Calculated properties

[DFT-HSE06] tetragonal BiAuBr6 [#84]: calculated min. direct gap = 1.89 eV
[DFT-r2SCAN] LiOsO4 [C2/m]: calculated min. direct gap = 0.90 eV
[DFT-HSE06] orthorhombic K2ZnS2 [#72]: calculated min. direct gap = 3.81 eV; vs lab value: optical gap 3.9 eV (powder, diffuse reflectance)
[DFT-HSE06] Rb2CdSiTe4 [I-42m]: calculated min. direct gap = 2.02 eV
[r2SCAN+U] monoclinic Ca2FeO4 [#14]: calculated min. direct gap = 1.66 eV
[DFT-PBE] gamma-CsPbI3 [#62]: calculated min. direct gap = 1.83 eV
[DFT-r2SCAN] monoclinic Ca3Ga2P4 [#15]: calculated min. direct gap = 1.42 eV
[DFT-r2SCAN] monoclinic K2Ca3Ge8 [#12]: calculated min. direct gap = 2.12 eV
[DFT-HSE06] Zn4InGaO7 [P63/mmc]: calculated min. direct gap = 2.82 eV
[DFT-HSE06] TlSe-type TlInS2: calculated min. direct gap = 1.53 eV, ρ = 6.00 g cm⁻³, E_hull (compound itself excluded from the hull) = 26 meV/atom; vs lab value: TlInS2 (layered, C2/c): smallest direct gap 2.58 eV (10 K, absorption and reflection spectroscopy)
[DFT-HSE06] montroydite (HgO): calculated min. direct gap = 2.92 eV
[DFT-HSE06] cubic Ba2AlNbO6 [#225]: calculated min. direct gap = 4.48 eV, calculated energy gap including spin-orbit interaction = 4.45 eV
[DFT-HSE06] alpha-NaBH4 [#216]: calculated min. direct gap = 8.18 eV
[r2SCAN+U] rhombohedral Rb2Mn2(TeO3)3 [#160]: calculated min. direct gap = 2.65 eV
[r2SCAN+U] monoclinic LiTi2O4 [#12]: calculated min. direct gap = 0.88 eV
[r2SCANh] tetragonal AgZn2BS4 [#111]: calculated min. direct gap = 2.36 eV, ρ = 4.35 g cm⁻³
[r2SCAN+D4] orthorhombic CHCl3 [#62]: calculated min. direct gap = 5.08 eV
[DFT-HSE06] trigonal RbBe2F5 [#157]: calculated min. direct gap = 9.26 eV
[DFT-HSE06] tetragonal HgBeCl4 [#84]: calculated min. direct gap = 5.05 eV
[DFT-HSE06] trigonal Li2BaMg(PO4)2 [#147]: calculated min. direct gap = 7.94 eV
[DFT-r2SCAN] half-Heusler LiZnSb: calculated min. direct gap = 1.23 eV
[DFT-HSE06] β-PbO [#57]: calculated min. direct gap = 3.26 eV; vs lab value: PbO (P4/nmm): smallest direct gap 2.84 eV (300 K, optical absorption)
[DFT-r2SCAN] tetragonal ZnMnTe2 [#115]: calculated min. direct gap = 1.95 eV; vs lab value: ZnMnTe2 (alloy, F-43m): optical gap 2.0 eV (UV-vis-NIR absorption edge)
[r2SCANh] hexagonal CaZnOS [#186]: calculated min. direct gap = 3.82 eV, ρ = 3.68 g cm⁻³, E_hull (compound itself excluded from the hull) = 36 meV/atom; vs lab value: band gap 4.27 eV (powder, diffuse reflectance), density 3.66 g/cm³ (hexagonal, calculated from lattice parameters)